K4SnS4 in P-43m
functional: PBEsol
heat of formation: -0.96 eV/atom

ZnS2 in Pa-3
functional: r2SCAN+rVV10
heat of formation: -0.54 eV/atom

LiCu3Be2 in P4/mmm, tetragonal
functional: r2SCAN
heat of formation: -0.06 eV/atom

ThP7 in P212121
functional: r2SCAN
heat of formation: -0.46 eV/atom

PdNb2S6 in C2/m
functional: r2SCAN+rVV10
heat of formation: -0.97 eV/atom

Ge2Sb2Te2Se3 in P-3m1
functional: r2SCAN+D4
heat of formation: -0.17 eV/atom

Ti3Sn in Cmcm, no spin
functional: r2SCAN
heat of formation: -0.33 eV/atom

Ti2ReTc5 in R-3m, rhombohedral
functional: r2SCAN
heat of formation: -0.30 eV/atom

TbCoH3 in Pm-3m, cubic
functional: PBE
heat of formation: -0.43 eV/atom

PdAgSnSb in P3m1
functional: PBE
heat of formation: -0.18 eV/atom

AgAlSiS4 in Pc, monoclinic
functional: PBE
heat of formation: -0.70 eV/atom

CsPb2F5 in I4/mmm, tetragonal
functional: r2SCAN+rVV10
heat of formation: -2.67 eV/atom

PdSCl in C2/m, monoclinic
functional: r2SCAN+rVV10
heat of formation: -0.55 eV/atom

K2Na7Ca3O4 in R-3m
functional: r2SCAN
heat of formation: -1.35 eV/atom

TlLaF4 in I41/amd, tetragonal
functional: r2SCAN+rVV10
heat of formation: -3.59 eV/atom

KNaCrO4 in P-1, triclinic, NSP calculation
functional: r2SCAN
heat of formation: -2.08 eV/atom

Hg9O in R-3m
functional: r2SCAN
heat of formation: -0.03 eV/atom

Mg2AlO2(BO3) in P2/m, monoclinic
functional: r2SCAN
heat of formation: -3.02 eV/atom

La2HgH2 in I4/mmm
functional: r2SCAN
heat of formation: -0.68 eV/atom

germanium monophosphide in I4mm, tetragonal
functional: r2SCAN+D4
heat of formation: 0.10 eV/atom
experiment: GeP (C2/m): formation enthalpy = -25.12 kJ/mol, or -0.1302 eV/atom (298 K, dissociation pressure)

ordered MgHf0.5Ti0.5O3 in R3, rhombohedral
functional: r2SCAN
heat of formation: -3.32 eV/atom

potassium nonachlorodimolybdate(III) in R3, rhombohedral
functional: r2SCAN+U
heat of formation: -1.71 eV/atom

CaSn in Cmcm
functional: PET-OMAD-S (machine-learned potential)
heat of formation: -0.70 eV/atom
experiment: formation enthalpy = -38 kcal/mol (298 K)

K2Mn(BO3)2 in R-3m
functional: r2SCAN
heat of formation: -2.29 eV/atom